* B2 ZnAu (Pm-3m): PBEsol (remark: without LO-TO splitting) highest zone-center phonon frequency 144 cm-1
* cubic ReO3 (Pm-3m), at 15 GPa: PBEsol (remark: without LO-TO splitting) highest zone-center phonon frequency 825 cm-1
* cesium hexafluoroarsenate (CsAsF₆) (R-3): r2SCAN (remark: without LO-TO splitting) highest zone-center phonon frequency 673 cm-1
* cubic boron arsenide (F-43m): PBE (remark: without LO-TO splitting) highest zone-center phonon frequency 680 cm-1; vs experiment: highest zone-centre phonon 698 cm⁻¹ (zinc blende, single crystal, 294 K, Raman spectroscopy)
* WSiC₂ (P-4m2): PBEsol (remark: without LO-TO splitting) highest zone-center phonon frequency 716 cm-1
* rock-salt tantalum carbide: SevenNet-l3i5 (machine-learned potential) (remark: without LO-TO splitting) highest zone-center phonon frequency 495 cm-1
* ZnCa₂P₂ (I4/mmm): PBEsol+D3(BJ) (remark: without LO-TO splitting) highest zone-center phonon frequency 435 cm-1
* SnCdSeTe (P3m1): PBEsol (remark: without LO-TO splitting) highest zone-center phonon frequency 155 cm-1
* CsCl-type LaMg, -2% [001] uniaxial strain: LDA (remark: without LO-TO splitting) highest zone-center phonon frequency 209 cm-1
* silver aluminate (AgAlO₂) (P6₃/mmc), at a pressure of 2 GPa: PBEsol (remark: without LO-TO splitting) highest zone-center phonon frequency 792 cm-1; vs experiment: AgAlO2 (3-layer polytype, R-3m) at ambient pressure: highest zone-centre phonon 711 cm⁻¹ (powder, Raman)
* hexagonal close-packed ruthenium, at a pressure of 1.5 GPa: PET-OMAD-S (machine-learned potential) (remark: without LO-TO splitting) highest zone-center phonon frequency 258 cm-1
* C14 Mg₂Sr (P6₃/mmc): PBEsol (remark: without LO-TO splitting) highest zone-center phonon frequency 244 cm-1